Calculated properties

With the study of a defect (r2SCAN, against HSE06's band edges), we obtain for a hydrogen interstitial defect in SnGe₂Si (I4̄2d) a defect's formation energy in mid-gap, under the growth that favours it of 1.90 eV.

Calculations on Sc₂Rh₅Ir (Pbam) with DFT-r2SCAN yield a mean Bader charge (Sc) of 1.62 e, a mean Bader charge (Rh) of -0.50 e and a mean Bader charge (Ir) of -0.72 e.

With r2SCAN+rVV10, we obtain for vacancy-ordered double perovskite rubidium hexabromostannate(IV) a bulk modulus of 17 GPa. In experiments on it, the bulk modulus is 13.3 GPa (Brillouin scattering / ultrasonics).

With DFT-r2SCAN, we obtain for CaLa4Mg5 (P4/mmm) a mean Bader charge (Ca) of 1.20 e, a mean Bader charge (La) of 0.64 e and a mean Bader charge (Mg) of -0.75 e.